Computed values

ordered MgGa3.75Al0.25 in P4/mmm by DFT-r2SCAN => unscreened plasma energy of free electrons 9.02 eV, least unscreened plasma energy over polarisations 8.42 eV, lowest plasmon 13.77 eV, plasmonic quality −ε1/ε2 at 633 nm 2.4, sunlight absorbed by an opaque piece 10 %, daylight through a 10 nm film 10 %
Au2CuPt in P4mm by DFT-r2SCAN => unscreened plasma energy of free electrons 6.88 eV, least unscreened plasma energy over polarisations 6.73 eV, plasmonic quality −ε1/ε2 at 633 nm 0.68, sunlight absorbed by an opaque piece 30 %, daylight through a 10 nm film 28 %, width of hyperbolic range 0.00 eV
Y3CS2 in C2/m by DFT-r2SCAN => unscreened plasma energy of free electrons 4.15 eV, least unscreened plasma energy over polarisations 3.70 eV, lowest plasmon 1.55 eV, width of clear window above plasmon 0.34 eV, sunlight absorbed by an opaque piece 60 %, daylight through a 10 nm film 64 %
InPd4Ta in C2/m by DFT-r2SCAN => unscreened plasma energy of free electrons 4.43 eV, least unscreened plasma energy over polarisations 3.58 eV, sunlight absorbed by an opaque piece 42 %, daylight through a 10 nm film 22 %, width of hyperbolic range 0.00 eV, mean interband ε2 from 800 to 2500 nm 36
Cr2Si2Th in I4/mmm by DFT-r2SCAN => unscreened plasma energy of free electrons 2.30 eV, least unscreened plasma energy over polarisations 2.13 eV, lowest plasmon 16.48 eV, sunlight absorbed by an opaque piece 51 %, daylight through a 10 nm film 20 %, width of hyperbolic range 0.00 eV
O4Pt2Y in I41/a by DFT-r2SCAN => unscreened plasma energy of free electrons 3.61 eV, least unscreened plasma energy over polarisations 0.29 eV, lowest plasmon 2.00 eV, width of clear window above plasmon 0.00 eV, sunlight absorbed by an opaque piece 60 %, daylight through a 10 nm film 86 %
Al9Rh2Y3 in Immm by DFT-r2SCAN => unscreened plasma energy of free electrons 2.94 eV, least unscreened plasma energy over polarisations 2.57 eV, lowest plasmon 15.35 eV, plasmonic quality −ε1/ε2 at 633 nm 0.05, sunlight absorbed by an opaque piece 43 %, daylight through a 10 nm film 22 %
Ba2Pd3As in Pmm2 by DFT-r2SCAN => unscreened plasma energy of free electrons 2.96 eV, least unscreened plasma energy over polarisations 1.22 eV, lowest plasmon 9.35 eV, sunlight absorbed by an opaque piece 53 %, daylight through a 10 nm film 38 %, width of hyperbolic range 0.00 eV
YZn2 in Imma by DFT-r2SCAN => unscreened plasma energy of free electrons 4.12 eV, least unscreened plasma energy over polarisations 3.79 eV, lowest plasmon 13.16 eV, plasmonic quality −ε1/ε2 at 633 nm 0.50, sunlight absorbed by an opaque piece 39 %, daylight through a 10 nm film 40 %
skutterudite EuP12Ru4 by DFT-r2SCAN => unscreened plasma energy of free electrons 1.40 eV, lowest plasmon 20.03 eV, sunlight absorbed by an opaque piece 60 %, daylight through a 10 nm film 36 %, mean interband ε2 from 800 to 2500 nm 13
CuInLaPd in R3m by DFT-r2SCAN => unscreened plasma energy of free electrons 4.80 eV, least unscreened plasma energy over polarisations 2.97 eV, lowest plasmon 11.64 eV, plasmonic quality −ε1/ε2 at 633 nm 0.30, sunlight absorbed by an opaque piece 41 %, daylight through a 10 nm film 42 %
La2Ru12P7 in P-6 by DFT-r2SCAN => unscreened plasma energy of free electrons 1.94 eV, least unscreened plasma energy over polarisations 1.29 eV, lowest plasmon 20.94 eV, sunlight absorbed by an opaque piece 45 %, daylight through a 10 nm film 20 %, width of hyperbolic range 0.00 eV
face-centered cubic Tm by DFT-r2SCAN => unscreened plasma energy of free electrons 4.40 eV, lowest plasmon 8.19 eV, plasmonic quality −ε1/ε2 at 633 nm 0.09, sunlight absorbed by an opaque piece 43 %, daylight through a 10 nm film 30 %, mean interband ε2 from 800 to 2500 nm 26
Sc4C2TeS in P-6m2 by DFT-r2SCAN => unscreened plasma energy of free electrons 2.77 eV, least unscreened plasma energy over polarisations 0.33 eV, lowest plasmon 1.40 eV, width of clear window above plasmon 0.00 eV, sunlight absorbed by an opaque piece 63 %, daylight through a 10 nm film 36 %
CaNi2Ga in R-3m by DFT-r2SCAN => unscreened plasma energy of free electrons 5.39 eV, least unscreened plasma energy over polarisations 2.71 eV, lowest plasmon 7.00 eV, plasmonic quality −ε1/ε2 at 633 nm 0.15, sunlight absorbed by an opaque piece 41 %, daylight through a 10 nm film 36 %
AsScZr in P4/nmm by DFT-r2SCAN => unscreened plasma energy of free electrons 3.58 eV, least unscreened plasma energy over polarisations 2.13 eV, lowest plasmon 17.37 eV, sunlight absorbed by an opaque piece 50 %, daylight through a 10 nm film 37 %, width of hyperbolic range 0.00 eV
Ga2MgYZn2 in P-3m1 by DFT-r2SCAN => unscreened plasma energy of free electrons 5.32 eV, least unscreened plasma energy over polarisations 4.95 eV, lowest plasmon 13.68 eV, sunlight absorbed by an opaque piece 41 %, daylight through a 10 nm film 17 %, width of hyperbolic range 0.00 eV
BaIr2GaB in I4mm by DFT-r2SCAN => unscreened plasma energy of free electrons 1.69 eV, least unscreened plasma energy over polarisations 1.36 eV, lowest plasmon 12.41 eV, sunlight absorbed by an opaque piece 56 %, daylight through a 10 nm film 36 %, width of hyperbolic range 0.00 eV
Cu5Pd12Sr2 in R-3m by DFT-r2SCAN => unscreened plasma energy of free electrons 2.90 eV, least unscreened plasma energy over polarisations 2.83 eV, lowest plasmon 7.51 eV, plasmonic quality −ε1/ε2 at 633 nm 0.23, sunlight absorbed by an opaque piece 40 %, daylight through a 10 nm film 30 %
Al4Cr in I4/m by DFT-r2SCAN => unscreened plasma energy of free electrons 4.00 eV, least unscreened plasma energy over polarisations 3.87 eV, lowest plasmon 16.85 eV, plasmonic quality −ε1/ε2 at 633 nm 0.13, sunlight absorbed by an opaque piece 34 %, daylight through a 10 nm film 15 %
Sr2MgZnBi4 in I-4m2 by r2SCAN+rVV10 => unscreened plasma energy of free electrons 4.00 eV, least unscreened plasma energy over polarisations 0.53 eV, lowest plasmon 1.66 eV, width of clear window above plasmon 0.00 eV, sunlight absorbed by an opaque piece 51 %, daylight through a 10 nm film 39 %
BiCY2 in P63/mmc by DFT-r2SCAN => unscreened plasma energy of free electrons 4.13 eV, least unscreened plasma energy over polarisations 1.09 eV, lowest plasmon 14.13 eV, sunlight absorbed by an opaque piece 47 %, width of hyperbolic range 0.24 eV
LaRh2Y in P4/mmm by DFT-r2SCAN => unscreened plasma energy of free electrons 3.92 eV, least unscreened plasma energy over polarisations 3.45 eV, lowest plasmon 10.82 eV, plasmonic quality −ε1/ε2 at 633 nm 0.19, sunlight absorbed by an opaque piece 42 %, daylight through a 10 nm film 32 %
Cu4Ge4Nd3 in Immm by DFT-r2SCAN => unscreened plasma energy of free electrons 3.05 eV, least unscreened plasma energy over polarisations 2.49 eV, lowest plasmon 15.00 eV, sunlight absorbed by an opaque piece 51 %, daylight through a 10 nm film 26 %, width of hyperbolic range 0.00 eV
Pd9WZn2 in P4/mmm by DFT-r2SCAN => unscreened plasma energy of free electrons 3.31 eV, least unscreened plasma energy over polarisations 2.36 eV, plasmonic quality −ε1/ε2 at 633 nm 0.38, sunlight absorbed by an opaque piece 35 %, daylight through a 10 nm film 16 %, width of hyperbolic range 0.00 eV
Ag3Ba2Ga4Mg in P-4m2 by DFT-r2SCAN => unscreened plasma energy of free electrons 4.25 eV, least unscreened plasma energy over polarisations 3.12 eV, lowest plasmon 10.77 eV, plasmonic quality −ε1/ε2 at 633 nm 0.88, sunlight absorbed by an opaque piece 33 %, daylight through a 10 nm film 36 %
IrTi4Zn in C2/m by DFT-r2SCAN => unscreened plasma energy of free electrons 2.82 eV, least unscreened plasma energy over polarisations 2.05 eV, lowest plasmon 15.74 eV, sunlight absorbed by an opaque piece 41 %, daylight through a 10 nm film 17 %, width of hyperbolic range 0.00 eV
IrRuTe4 in P2/m by DFT-r2SCAN => unscreened plasma energy of free electrons 3.13 eV, least unscreened plasma energy over polarisations 2.93 eV, lowest plasmon 19.58 eV, sunlight absorbed by an opaque piece 57 %, daylight through a 10 nm film 22 %, width of hyperbolic range 0.00 eV
Ca3Cu3Ge in C2/m by DFT-r2SCAN => unscreened plasma energy of free electrons 3.17 eV, least unscreened plasma energy over polarisations 1.82 eV, lowest plasmon 11.79 eV, plasmonic quality −ε1/ε2 at 633 nm 0.41, sunlight absorbed by an opaque piece 39 %, daylight through a 10 nm film 38 %
1T-NbSe2 in P-3m1 by r2SCAN+rVV10 => unscreened plasma energy of free electrons 4.15 eV, least unscreened plasma energy over polarisations 2.45 eV, lowest plasmon 20.72 eV, sunlight absorbed by an opaque piece 55 %, width of hyperbolic range 0.02 eV; vs experiment: NbSe2 (P63/mmc): plasma energy = 1.21 eV (along c, conductivity sum rule to 8)
NiRh2Ta2 in Cmc21 by DFT-r2SCAN => unscreened plasma energy of free electrons 3.22 eV, least unscreened plasma energy over polarisations 2.85 eV, lowest plasmon 12.68 eV, sunlight absorbed by an opaque piece 47 %, daylight through a 10 nm film 22 %, width of hyperbolic range 0.00 eV
C3Mo2ScZr in Cm by DFT-r2SCAN => unscreened plasma energy of free electrons 3.48 eV, least unscreened plasma energy over polarisations 3.28 eV, lowest plasmon 21.74 eV, sunlight absorbed by an opaque piece 48 %, daylight through a 10 nm film 24 %, width of hyperbolic range 0.00 eV